Computed values

Formula & Symmetry & Case & lab value & Theory & Remark & Computed band gap [eV] \\
\hline
BiGa2BO6 & C2/c & - & - & HSE & - & 4.36 \\
HgBH$_3$Te & Pnma & - & - & HSE & - & 3.25 \\
Na$_2$NiCrF$_7$ & Imma & - & - & HSE & - & 5.41 \\
Au$_4$Si & I$\bar{4}$2m & - & - & r²SCAN & - & 0.00 \\
BiNi$_2$Se$_3$ & P$\bar{3}$m1 & - & - & HSE & - & 0.00 \\
Sr$_4$Au$_2$BiAs & P4/mmm & - & - & HSE & - & 0.40 \\
Sc$_6$Rh$_2$In & Immm & - & - & r²SCAN & - & 0.00 \\
beta-magnesium silver antimonide & - & - & MgAgSb (I-4c2): band gap 0.16 eV (estimate from experiment) & HSE & - & 0.00 \\
LiAlTi$_2$O$_6$ & R3 & - & - & r²SCAN & - & 3.85 \\
LiTiNO & Pmmn & - & - & HSE & - & 2.22 \\
Hf$_4$C$_2$SbAs & P$\bar{6}$m2 & (11$\bar{2}$0)-oriented surface, 6.7 Å film & - & HSE & - & 0.00 \\
Ta$_3$Se$_4$ & P6$_3$/m & - & - & HSE & - & 0.00 \\
Na$_3$Dy$_2$BiTe$_6$ & C2/m & - & - & r²SCAN+rVV10 & 4f levels left out & 2.15 \\
Cs2EuP4O12 & I-4, tetragonal & - & - & HSE & - & 3.18 \\
Mg$_4$La$_2$PtZn & Amm2 & - & - & r²SCAN & - & 0.00 \\
ordered SnSe$_{0.25}$S$_{1.25}$Te$_{0.5}$ & P1 & on the lattice of Pt4SeS5Te2 & - & HSE06+D3(BJ) & - & 0.00 \\